With rSCAN, we obtain for hexagonal NaBrF2 (P63/mmc) (-0.5% uniaxial deformation along [0001]) a volume of 18 Å³ per atom.
Experimentally, ZnS (phase not stated) has a hole mass of 0.58 m_e (300 K, zincblende and wurtzite not distinguished). Calculations on trigonal ZnS (P3m1) with DFT (r2SCAN) yield an electron density of states mass of 0.20 m_e, an effective density of conduction states at 300 K of 2.3e+18 per cm³, a distance to the next conduction band of 0.01 eV, a hole mass of 1.4 m_e, a hole density of states mass of 1.8 m_e and an effective density of valence states at 300 K of 6.3e+19 per cm³.
With DFT (LDA), we obtain for cubic SnInAu (F-43m) a volume of 23 Å³ per atom.
With r2SCAN+rVV10 shifted to the HSE06 gap, we obtain for orthorhombic TaK7As4 (Pmn21) a refractive index at long wavelengths of 2.46, an electronic permittivity of 6.06, a refractive index at 589 nm of 3.44, a birefringence at long wavelengths of 0.045, a birefringence at 589 nm of 0.094 and an onset of direct absorption at 1 per μm of 1.98 eV.
With DFT (r2SCAN), we obtain for cubic PtCo7 (Fm-3m) an electrons per atom (filled shells, Co 3d) of 7.7, a band centre from the Fermi level (filled shells, Co 3d) of -2.94 eV, an electrons per atom (filled shells, Pt 5d) of 9.0 and a band centre from the Fermi level (filled shells, Pt 5d) of -4.60 eV.
Calculations on Sn2P2Se6 (P21/c) with hybrid DFT (HSE06) yield an electronic permittivity of 9.40, a refractive index of 3.07, a birefringence of 0.191, a reflectance below the gap of 0.258 and an electronic polarisability of 45.5 Å³ per formula unit.
With DFT (r2SCAN), we obtain for La5NiGe3 (P63/mcm) a permittivity at 633 nm (ε1) of 3.9 and a permittivity at 633 nm (ε2) of 18.
Calculations on orthorhombic IrRuY (Imma) (-1.5% isotropic strain within the (001) plane) with DFT-PBEsol yield a density of states within about 0.2 eV of the Fermi level of 0.944 states/eV per atom, an energy relative to the unstrained cell of 5.735 meV/atom and a mean in-plane stress, positive in tension of -3.542 GPa.
With r2SCAN + SOC, we obtain for conduction-band electrons in tetragonal ordered Mg0.25Hg0.75Se (I-42m) (remark: The undoped crystal's own electrons and holes change the coefficient by 10 μV/K or more up to 10¹⁸ per cm³ at 600 K and up to 10¹⁸ at 900 K, and the second set's often at heavier doping and lower temperature too. Those values hang on the gap, and on giving electrons and holes the same relaxation time. r2SCAN usually makes a gap too narrow. HSE06 gives these bands a gap of 0.69 eV) a Seebeck coefficient at 900 K (doping 1e+18 per cm³) of -130 μV/K and a Seebeck coefficient at 900 K (doping 1e+19 per cm³) of -124 μV/K.
Calculations on F vacancy in SrZr6O2F22 (P63mc) (site 2a at 0 0 0.31) with r2SCAN with HSE06 band edges (remark: The perfect crystal gains by a distortion that a defect or a carrier set off in another calculation, so it is probably unstable at 0 K, and these numbers are for the undistorted form; Its formation energy is below zero at every Fermi level, so either the crystal takes up this defect in bulk, or a competing phase that would limit it isn't listed) yield a transition level above valence band (+1/0) of 5.53 eV and a transition level below conduction band (+1/0) of 1.25 eV.
With DFT (r2SCAN), we obtain for SrPdGe2Si (I4mm) a quadrupole coupling size (Pd) of 61.3 MHz, a highest NQR line (Pd) of 18.4 MHz, a field gradient Vzz (Ge) of 8.94 ×10²¹ V/m², a field gradient's asymmetry (Ge) of 0.86, a quadrupole coupling size (Ge) of 42.4 MHz and a highest NQR line (Ge) of 6.62 MHz.
Calculations on Sc4PSe2S (P2/m) with DFT (r2SCAN) yield an elastic constant (C46) of 21.9 GPa.
Calculations on tetragonal Ni3Sc2Y (P4/mmm) with DFT (r2SCAN) yield a formation energy of -0.4 eV per atom.
With r2SCAN+U, we obtain for orthorhombic MoNbO4 (Cmmm) a nearest neighbours (Nb–O) of 1.96 Å and a nearest neighbours (Mo–O) of 2.11 Å.
In the lab, Si0.5Ge0.5 (alloy, amorphous) shows an optical gap of 1.45 eV (film, hydrogenated a-Si,Ge:H, about 50 at.% Ge, glow discharge, Tauc plot). Calculations on SiGe (Amm2) (+4.5% shear strain between [100] and [001]) with hybrid DFT (HSE06) yield a calculated band gap of 0.7 eV.
Calculations on Rh2PtInB (P4/mmm) with MACE-MPA-0 (machine-learned potential) yield a lowest optical phonon at the zone centre (negative if imaginary) of 80.33 cm⁻¹.
With DFT (r2SCAN), we obtain for YO2 (P-1) a formation energy of -3.2 eV per atom.
With r2SCAN+rVV10, we obtain for KEu4S5 (C2/m) a net magnetic moment of 2.7 μB per atom.
With r2SCAN+U, we obtain for FeSn(BO3)2 (P-1) a bulk modulus of 162 GPa.
Calculations on the Te vacancy in monoclinic TeSe5 (C2) with r2SCAN+rVV10 with HSE06 band edges (remark: further charges may be stable; From another starting structure this defect rearranged the whole cell, so a lower form exists, its energies are upper limits, and its levels may be wrong) yield a zero phonon line (electron capture at charge -1) of 0.71 eV, a relaxation energy (electron capture at charge -1) of 0.20 eV, a mean phonon energy (electron capture at charge -1) of 10 meV, a lower bound on the Huang Rhys factor (electron capture at charge -1) of 20.5, a classical barrier to nonradiative capture (electron capture at charge -1) of 0.33 eV and an emission peak if radiative (electron capture at charge -1) of 0.51 eV.
Measurements on BaS (Pm-3m) find a bulk modulus of 21.4 GPa (8-coordinate, high-pressure phase). Calculations on B2 BaS with r2SCAN+rVV10 yield a gap slope with pressure of -24.4 meV/GPa, a calculated gap slope with log volume of 1.27 eV, a calculated least direct gap slope with log volume of 2.04 eV and a hydrostatic bulk modulus of 52.1 GPa.
Calculations on Mo4MnSiB2 (I4/mcm) with DFT (r2SCAN) yield a plasma frequency of 2.70 eV, a rms Fermi velocity of 2.54 ×10⁵ m/s, a resistivity times mean free path of 18.9 ×10⁻¹⁶ Ω m², a lowest plasma frequency of 2.60 eV, a highest plasma frequency of 2.87 eV and a resistivity times mean free path along best axis of 17.2 ×10⁻¹⁶ Ω m².
With r2SCAN+rVV10, we obtain for Na3SnCl6 (R3) a distance to the next valence band of its spin of 2.30 eV.
With DFT (r2SCAN), we obtain for orthorhombic Ir5RhNb2 (Pbam) a field gradient Vzz (Nb) of 0.37 ×10²¹ V/m², a field gradient's asymmetry (Nb) of 0.93, a quadrupole coupling size (Nb) of 2.89 MHz and a highest NQR line (Nb) of 0.446 MHz.
Calculations on langasite-type Ba3Zn3TeO14P2 with hybrid DFT (HSE06) yield a calculated least direct gap of 5.08 eV, a calculated band gap with spin-orbit coupling of 5.00 eV and a calculated least direct gap with spin-orbit coupling of 5.07 eV.
With hybrid DFT (HSE06), we obtain for monoclinic C13H18N2OS (Cc) a calculated least direct gap of 4.20 eV and a calculated band gap with spin-orbit coupling of 4.18 eV.
With RS-DDH, we obtain for ScGaN2 (Pmc21) (on the lattice of ScAlN2) a calculated band gap of 2.6 eV.
With r2SCAN+rVV10, we obtain for MgZrAs2Se6 (P-1) a density of 5.09 g/cm³, an energy above competing phases of 35 meV/atom and a cohesive energy of 3.82 eV/atom.
With DFT (r2SCAN), we obtain for Ti2Mn2CoRhSi2 (P-4m2) an electrons per atom (filled shells, Ti 3d) of 2.9, a band centre from the valence band top (filled shells, Ti 3d) of -2.66 eV, an electrons per atom (filled shells, Mn 3d) of 6.2, a band centre from the valence band top (filled shells, Mn 3d) of -1.43 eV, an electrons per atom (filled shells, Co 3d) of 8.0 and a band centre from the valence band top (filled shells, Co 3d) of -2.47 eV.
Calculations on cubic IrRhCo4 (F-43m) with DFT (r2SCAN) yield a plasma frequency of 5.48 eV, a rms Fermi velocity of 4.87 ×10⁵ m/s, a resistivity times mean free path of 9.60 ×10⁻¹⁶ Ω m² and a spin polarisation of current of 39 %.
In experiments on unstrained TiSrO3 (Pm-3m), the volume is 11.91 Å³/atom (diffraction). With DFT-PBEsol, we obtain for tetragonal TiSrO3 (I4/m) (+1% isotropic strain within the (001) plane) a volume of 14 Å³ per atom.
With DFT (r2SCAN), we obtain for the monoclinic SnHf3O8(010) surface (P2) a surface energy of 1.5 J/m².